Calculated properties

## Ti$_{2}$Co$_{2}$RhIrSi$_{2}$ (P$\bar{4}$m2)
r2SCAN results
ΔE$_{f}$: -0.79 eV per atom

## Ca$_{3}$SnSe$_{4}$ (P4/mmm)
r2SCAN+rVV10 shifted to the HSE06 gap results
refractive index perpendicular to the c axis at 589 nm: 3.75
refractive index at 589 nm for light polarized along c: 2.90

## NdIrGe (Pnma)
r2SCAN results
high-energy cut-off of the phonon spectrum: 26 meV

## LaScO$_{3}$ (P$\bar{6}$m2)
SOGGA results
remark: without LO-TO splitting
highest Γ-point phonon frequency: 650 cm⁻¹

## Ce(OH)$_{2}$F (P2$_{1}$/m)
HSE06 results
largest unsigned sphere-projected magnetic moment among cerium sites: 0.95 μ_B

## Bi$_{2}$Ga$_{2}$Al$_{2}$O$_{9}$ (Pbam)
r2SCAN results
energy above hull (E$_{hull}$): 0.0 meV/atom
E$_{coh}$ per atom: 5.12 eV per atom
density: 6.75 g cm⁻³
heat of formation with spin-orbit effects included: -2.197 eV per atom

## hexagonal TaS$_{2}$ (0001) on CsCl-type TmTl (100), fit 3
r2SCAN+rVV10 results
work of separation: 3.40 J/m²
shortest interatomic distance across the interface: 2.50 Å
ΔΦ (film relative to the substrate): 2.62 eV

## orthorhombic inverse perovskite Ca$_{3}$SiO (Pnma), -2.25% axial strain in the [100] direction
r2SCAN results
total energy per atom referenced to zero strain: 4.536 meV/atom
stress along the uniaxial loading direction (positive for tension): -3.008 GPa

## Cd$_{2}$SnGeAs$_{4}$ (I$\bar{4}$), temperature: 300 K
r2SCAN+rVV10 results
phonon thermal conductivity: 6.8 W/(m K)
lattice contribution to thermal conductivity in the isotopically pure limit: 6.9 W/(m K)
κ$_{L}$ at 100 nm grain size: 2.7 W/(m K)
lattice component of thermal diffusivity: 4.6 mm²/s
volumetric specific heat at constant volume: 1.49 MJ/(m³ K)
anharmonic linewidth/frequency (heat-capacity-weighted, %): 1.4

## SrBF5 (Amm2)
evGW@r2SCAN results
calculated bandgap energy: 12.14 eV

## rock salt SrO
PET-OMat (a learned potential that was trained on PBE), at its own relaxed structure and not DFT's results
mean atomic volume: 17.6 Å3/atom
expt.: volume = 17.19 Å³/atom (298 K, diffraction)

## ZrSe$_{2}$ (P6$_{3}$mc), 2D sheet, thickness of 3 layers
r2SCAN+D3(BJ) results
cleavage energy E$_{cl}$: 0.34 J/m²

## Li$_{5}$Pd$_{6}$Sn (Cmmm), recoil-free γ-ray resonance absorption by tin-119
r2SCAN results
Sn isomer shift relative to CaSnO$_{3}$ or SnO$_{2}$: 1.51 mm/s
QS(Sn): 0.06 mm/s
principal EFG component V$_{zz}$ at the Sn site: -0.63 ×10²¹ V/m²
electric field gradient asymmetry η at the tin nucleus: 0.93

## WMoNi$_{2}$P$_{4}$ (P$\bar{6}$m2)
r2SCAN results
principal EFG component V$_{zz}$ at the W site: -10.1 ×10²¹ V/m²
electric field gradient asymmetry η at the tungsten nucleus: 0.00
principal EFG component V$_{zz}$ at the Mo site: -1.87 ×10²¹ V/m²
electric field gradient asymmetry η at the molybdenum nucleus: 0.00
modulus of the molybdenum nuclear quadrupole coupling e²Qq/h: 0.993 MHz
highest Mo NQR frequency: 0.298 MHz

## GaAl2As3 (Imm2)
r2SCAN results
magnetization M: 0.00 Bohr magnetons per atom

## Ca$_{3}$AsN (Pnma)
r2SCAN results
density: 3.26 g cm⁻³
signed distance to the hull of all other phases (positive above): -132 meV/atom
E$_{coh}$ per atom: 4.08 eV per atom

## orthorhombic Hf$_{3}$AlN (010)/cubic BaS (100) Schottky contact
r2SCAN+rVV10 with HSE06 band edges results
remark: this method failed a lab check: a barrier's change between two metals on one substrate
Schottky barrier height for electrons: 0.13 eV
Schottky barrier height for holes: 2.93 eV

## TaRu$_{5}$Si$_{4}$ (P4/mmm), (110) in-plane biaxial strain of +1.5%
r2SCAN+SOC results
mean atomic volume: 13.2 Å3/atom

## Na$_{2}$PbUS$_{4}$ (P2/m)
r2SCAN results
first-neighbor distance r(U–S): 2.67 Å
first-neighbor distance r(Na–S): 2.88 Å
first-neighbor distance r(Pb–S): 2.93 Å

## Tl3PrS3 (P21/m)
HSE06 results
remark: 4f levels left out
calculated bandgap energy: 1.76 eV

## Y$_{2}$Au$_{3}$Sn (Pmm2), recoil-free γ-ray resonance absorption by tin-119
r2SCAN results
Sn isomer shift relative to CaSnO$_{3}$ or SnO$_{2}$: 1.76 mm/s
QS(Sn): -1.26 mm/s
principal EFG component V$_{zz}$ at the Sn site: 14.9 ×10²¹ V/m²
electric field gradient asymmetry η at the tin nucleus: 0.30

## CaAu$_{2}$Al (R$\bar{3}$m)
PBEsol results
bulk elastic modulus: 61 GPa

## LiInSi$_{2}$O$_{6}$ (C222)
MACE-MPA-0+D3(BJ) (machine-learned potential) results
wavenumber of the lowest-lying optical phonon at the Brillouin zone centre (negative if imaginary): 18.76 cm⁻¹

## InSb$_{4}$Te$_{7}$ (P$\bar{3}$m1), (0001) in-plane biaxial strain of +1.6%
r2SCAN+D3(BJ) results
unit cell dimension a: 4.356 Å
unit-cell parameter c: 23.69 Å
density: 6.378 g cm⁻³
nearest-neighbor distance averaged over all atoms: 3.048 Å
minimum first-shell distance around Te: 3.016 Å
maximum first-shell Te–neighbour separation r$_{max}$: 3.185 Å